Simulation summary

C16H12F3NO2 [P-1] / r²SCAN+rVV10 / volume: 9.9 Å³/atom
Al3AsGaN3 [Cm], under an applied pressure of 6 GPa / r²SCAN / volume: 12.8 Å³/atom
Al3As6Ga2In [P3m1], under uniaxial strain of -0.8% in the [11-20] direction / r²SCAN / volume: 23.6 Å³/atom
AgAlHg2Te4 [I-42m], under an applied pressure of 6 GPa / r²SCAN / volume: 29.7 Å³/atom
Pd6SiSn2 [P-62m] / r²SCAN / volume: 16.1 Å³/atom
HgGa2SeTe3 [P1] / optPBE-vdW / volume: 32.3 Å³/atom
Ca2CuZn3 [R-3m] / TPSS / volume: 18.8 Å³/atom
O5TiZn4 [Cmc21] / r²SCAN+U / volume: 11.6 Å³/atom
AuBiCaSr [F-43m] / r²SCAN+rVV10 / volume: 28.8 Å³/atom
La2NbO8Ta [C2] / GGA-PBEsol / volume: 13.5 Å³/atom
GaI6Na2Sc [R3] / r²SCAN+rVV10 / volume: 36.6 Å³/atom
CMgTiZr2 [P4/mmm] / r²SCAN / volume: 18.0 Å³/atom
Au4GeLa [Cmcm] / r²SCAN / volume: 20.7 Å³/atom
FeGe3Ni2 [Pnma] / r²SCAN / volume: 13.5 Å³/atom
AlCdCu4 [C2/m] / PET-OMAD-S (machine-learned potential) / volume: 13.2 Å³/atom
NiPd2Si4 [C2/m], under uniaxial strain of +0.8% in the [100] direction / MACE-MPA-0 (machine-learned potential) / volume: 15.0 Å³/atom
HfSn3 [P2/m] / r²SCAN / volume: 26.5 Å³/atom
InMgPdZr [F-43m] / vdW-DF-cx / volume: 19.2 Å³/atom
apatite-type BrO12Sr5V3 / r²SCAN / volume: 16.1 Å³/atom
Cu2Se3Si [Cc] / OFR2 / volume: 20.3 Å³/atom
C2H2N6O4 [P21/c], under an applied pressure of 1.5 GPa / r²SCAN+D4 / volume: 10.1 Å³/atom [measured: C2H2N6O4 (P21/c) at ambient pressure: volume 11.47 Å³/atom (293 K, diffraction)]
Bi2Mg2Pu [P-3m1] / r²SCAN+rVV10 / volume: 29.9 Å³/atom
lithium persulfide [P63/mmc], (0001)-plane biaxial strain: +1.5% / r²SCAN / volume: 16.7 Å³/atom
MnSTe [F-43m] / GGA-PBEsol / volume: 18.4 Å³/atom
AgBaSb2 [P4/nmm] / r²SCAN+rVV10 / volume: 30.5 Å³/atom
scandium iodate [R-3] / r²SCAN+rVV10 / volume: 14.6 Å³/atom [measured: volume 14.67 Å³/atom (diffraction)]
Al8CuTiW2 [P312] / MACE-MPA-0 (machine-learned potential) / volume: 15.1 Å³/atom
As2Te6Ti [C2/m] / r²SCAN+rVV10 / volume: 28.1 Å³/atom
ordered Sn0.5Ge0.25Si0.25 [R-3m], (11-20)-plane biaxial strain: -1.2% / r²SCAN / volume: 27.6 Å³/atom
Ni3FeSe8 [C2/m] / r²SCAN+rVV10 / volume: 18.4 Å³/atom
C2SSbZr4 [P-6m2] / HSE / volume: 16.5 Å³/atom
GaAlSb2 [R3m] / LDA / volume: 28.0 Å³/atom